First-principles data

Task: estimate the DFT-r2SCAN result for monoclinic MgCu2Au8 (space group No. 12).
Answer: Cu 3d contribution to N(EF) in states per eV per Cu atom 0.12 and Au 5d contribution to N(EF) in states per eV per Au atom 0.076

Task: estimate the r2SCAN+U result for tetragonal Ba2FeSnO6 (space group No. 123) (remark: metallic, and in good metals electrons carry most of the heat).
Answer: B/G ratio 1.58, longitudinal sound velocity 6.44 km s⁻¹, transverse elastic wave velocity vt 3.78 km s⁻¹, Debye sound velocity vD 4.19 km s⁻¹, θD 526 K and minimum phonon thermal conductivity 1.4 W/m-K

Q: What does DFT-PBE give for triclinic WOF4 (space group No. 2) (remark: it relaxed far from the starting structure)?
A: The calculated min. direct gap is 4.62 eV.

Task: estimate the DFT-PBEsol result for tetragonal Cs2Na2Mg4Sb3As (space group No. 107).
Answer: volume per atom 32.1 Å³/atom

Q: What does DFT-PBEsol give for orthorhombic Sc3SeS2 (space group No. 71)?
A: The D(E) averaged from about 0.2 eV below to about 0.2 eV above EF is 0.523 states/eV per atom, the Hill-averaged shear modulus GH is 53.68 GPa, the VRH-averaged elastic modulus E is 137.1 GPa, the polycrystalline Poisson's ratio ν (Hill average) is 0.277, the longitudinal sound speed in the polycrystalline material is 6.367 km s⁻¹ and the speed of sound (shear waves, polycrystal) is 3.535 km s⁻¹.

Task: estimate the DFT-r2SCAN result for rhombohedral V3W3Sn2 (space group No. 155).
Answer: CIELAB lightness L* 81, CIELAB a* 1, b* value 1 and CIE 1976 a,b chroma 1

Q: What does DFT-r2SCAN give for monoclinic Nb5Mo5Si6 (space group No. 8)?
A: The occupation n_4d per Nb atom is 4.4, the DOS-weighted average of E − EF over occupied Nb 4d states is -2.70 eV, the occupation n_4d per Mo atom is 5.4, the DOS-weighted average of E − EF over occupied Mo 4d states is -2.68 eV, the occupation n_3p per Si atom is 2.8 and the DOS-weighted average of E − EF over occupied Si 3p states is -3.99 eV.

Task: estimate the HSE06 + spin-orbit coupling result for the MgZnO (37.5% Mg)/ZnO heterojunction on GaN(0001).
Answer: CBO (ZnO relative to Mg0.375Zn0.625O) -0.508 eV, calculated Eg(Mg0.375Zn0.625O) 3.33 eV and calculated Eg(ZnO) 2.46 eV

Task: estimate the r2SCAN + spin-orbit coupling result for p-type transport in cubic Ni3InN (space group No. 221) (remark: The undoped crystal's own electrons and holes change the coefficient by 10 μV/K or more up to 10²¹ per cm³ at 300 K, up to 10²¹ at 600 K and up to 10²¹ at 900 K, and the second set's often at heavier doping and lower temperature too. Those values hang on the overlap, and on giving electrons and holes the same relaxation time. r2SCAN can close a real gap. HSE06 gives these bands no gap).
Answer: Seebeck coefficient S at T = 900 K and doping concentration 1e+18 cm⁻³ 12 μV K⁻¹, Seebeck coefficient S at T = 900 K and doping concentration 1e+19 cm⁻³ 12 μV K⁻¹, Seebeck coefficient S at T = 900 K and doping concentration 1e+20 cm⁻³ 12 μV K⁻¹ and Seebeck coefficient S at T = 900 K and doping concentration 1e+21 cm⁻³ 14 μV K⁻¹

Q: What does DFT-r2SCAN give for Sr2Pd5Cu2Bi (space group P4/mbm)?
A: The Bader partial charge averaged over Sr sites is 1.36 e, the Bader partial charge averaged over Pd sites is -0.54 e, the Bader partial charge averaged over Cu sites is -0.03 e and the Bader partial charge averaged over Bi sites is 0.06 e.

Task: estimate the r2SCAN+U+rVV10 result for orthorhombic CaO3 (space group No. 41).
Answer: calculated min. direct gap 2.96 eV

Task: estimate the r2SCAN+rVV10 result for monoclinic RhPaTe2 (space group No. 11).
Answer: E_f -0.88 eV/atom

Q: What does PBEsol+DMFT give for monoclinic Zr4TiO5 (space group No. 12)?
A: The maximum long-time d-shell magnetic moment in the paramagnetic phase is 0.116 Bohr magnetons, the largest unscreened (instantaneous) d-shell local moment is 1.431 Bohr magnetons and the effective mass enhancement is 1.065.

Task: estimate the r2SCAN+rVV10 with HSE06 band edges result for a substitutional Zr impurity at the Cd site (Zr_Cd) in hexagonal CdSe (remark: further charges may be stable).
Answer: double donor level (+/2+) above Ev 1.46 eV and double donor level (+/2+) below Ec 0.12 eV

Q: What does DFT-r2SCAN give for triclinic Y3SbO7 (space group No. 2)?
A: The largest phonon frequency in the Brillouin zone is 783 cm-1, the phonon band centre is 348 cm-1, the TD derived from the average phonon frequency is 667 K, the largest gap in the vibrational density of states (VDOS) is 0 cm-1, the E_ZPE is 64.7 meV per atom and the cv at 298 K is 0.425 J/g·K.

In experiments on HfO2 (phase not stated), the electronic permittivity is 4 (from refractive index squared) and the refractive index is 2.08 (at 600 nm, 298 K).
Task: estimate the DFT-r2SCAN result for HfO2 (space group P42/nmc).
Answer: electronic part of the relative permittivity (εel) 4.73, n 2.17, n_max − n_min 0.109, normal-incidence reflectance below the band gap 0.137, electronic polarisability 4.40 Å³ per formula unit and highest infrared-active longitudinal optical mode frequency 724 cm-1

Q: What does DFT-r2SCAN give for SrCa3Ge2 (space group Pmc21)?
A: The first-order pressure coefficient of the electronic gap is -26.9 meV/GPa, the calculated volume deformation potential of the band gap aV is 1.00 eV, the calculated aV (lowest direct gap) is 1.00 eV and the bulk modulus is 37.1 GPa.

Task: estimate the r2SCAN+rVV10 result for orthorhombic BaAg2Cl6 (space group No. 71).
Answer: Im ε_inter at ħω = 0.5 eV 4.4, Im ε_inter at ħω = 0.75 eV 3.2, Im ε_inter at ħω = 1 eV 4.7, Im ε_inter at ħω = 1.25 eV 2.7, Im ε_inter at ħω = 1.5 eV 1.9 and Im ε_inter at ħω = 2 eV 1.4

Task: estimate the DFT-r2SCAN result for rhombohedral KZn3(CO3)4 (space group No. 155).
Answer: plasma frequency 1.21 eV, rms band velocity at the Fermi level 1.44 ×10⁵ m/s, resistivity–mean free path product (ρλ) 50.1 ×10⁻¹⁶ Ω m², minimum plasma energy ħω_p 0.76 eV, maximum Drude plasma frequency 1.39 eV and ρλ product along the best axis 39.7 ×10⁻¹⁶ Ω m²

Q: What does DFT-r2SCAN give for Sr2Pt (space group Pnnm)?
A: The elastic stiffness constant C44 is 17.2 GPa, the elastic stiffness constant C55 is 13.3 GPa and the elastic stiffness constant C66 is 22.4 GPa.

When Ba2La2ZnW2O12 (R-3) is measured, the band gap is 3.75 eV (powder, diffuse reflectance).
Task: estimate the r2SCAN+rVV10 result for rhombohedral Ba2La2ZnW2O12 (space group No. 148).
Answer: calculated largest energy gap near the Fermi level 3.633 eV and calculated HOMO-LUMO gap 3.633 eV

Q: What does r2SCAN+rVV10 with HSE06 band edges give for Pm-3m LaAlO3 (110) covered by R-3c CaCO3 (21-34)?
A: The VBO (CaCO3 relative to LaAlO3) is -0.41 eV and the CBO (CaCO3 relative to LaAlO3) is 1.86 eV.

Q: What does r2SCAN+U give for orthorhombic TlCdVF6 (space group No. 74)?
A: The E_f is -2.69 eV/atom.

Task: estimate the DFT-r2SCAN result for tetragonal La2Sc3Ni5 (space group No. 129).
Answer: D_calc 6.25 g/cm³, formation energy with respect to competing phases 69 meV per atom, atomization energy per atom 4.65 eV/atom and N(EF) 0.87 per eV per atom